DFT results

Compound; Space group; measured; Theory; Remark; Heat of formation [eV per atom]
RbBrF2; R-3m, no. 166; -; HSE06 hybrid DFT; -; -1.81
BaSc2O4; Cmcm, no. 63; -; r2SCAN meta-GGA; -; -3.52
Fe4O5; Cmcm, no. 63; -; r²SCANh; -; -1.65
IrGe; Pnma, no. 62; formation enthalpy -66.2 kJ/mol, or -0.343 eV per atom (by direct synthesis calorimetry); PET-OMATPES (a learned potential that was trained on r²SCAN), at its own relaxed structure and not DFT's; -; -0.35
Li4PaS5; I4/m, no. 87; -; r2SCAN meta-GGA; -; -1.48
SrTa2V2O11; Cm, no. 8; -; r2SCAN meta-GGA; -; -2.97
Mg4Ni5Sb4; R3m; -; r2SCAN meta-GGA; -; -0.38
indium sulfide bromide (InSBr); P3m1, no. 156; -; r²SCAN+D3(BJ); -; -1.01
rock salt zirconium monosulfide; Fm-3m, no. 225; -; r2SCAN meta-GGA; -; -1.56
Pb2ZnS3; Amm2, no. 38; -; SevenNet-0 (machine-learned potential); -; -0.44
Hf2ZrIr2In3; Amm2, no. 38; -; r2SCAN meta-GGA; -; -0.70
Sr2Al2Br; R-3m, no. 166; -; r²SCAN+rVV10; -; -0.95
Ca10Ge16B6O51; Pba2; -; GGA-PBEsol; -; -2.32
SnPb3Se2Te2; Fmm2; -; rMS-RPBEl; -; -0.36
Y6SbTe5; C2/m; -; r²SCAN+rVV10; -; -1.54
Cs2MgSnS4; I-42m, no. 121; -; r²SCAN+rVV10; -; -1.29
Hf2Cu2Ga; P4/mbm, no. 127; -; HSE06 hybrid DFT; doubtful: it includes the strain energy of another functional's geometry; -0.27
Ca3Zn3BiSb2H3; R3; -; PET-OMat-S (machine-learned potential); -; -0.48
W6Ru7; R-3m, no. 166; -; DFT-LDA; doubtful: it includes the strain energy of another functional's geometry; 0.18
rynersonite (calcium metatantalate); -; -; DFT-LDA; -; -3.36
Mg2CdZn2Se5; I-4m2; -; PET-OMAD-S (machine-learned potential); -; -0.86
ScAl2SiNO; R-3m, no. 166; -; MACE-MPA-0 (machine-learned potential); doubtful: it relaxed to a cell whose proportions differ from the given one's by over 8%; -1.42
NaLi3BaB6O12; R-3; -; r2SCAN meta-GGA; -; -2.66
aluminum nitride (AlN); R3m, no. 160; AlN (P63mc): formation enthalpy -318 kJ/mol (298.15 K); r2SCAN meta-GGA; -; -1.62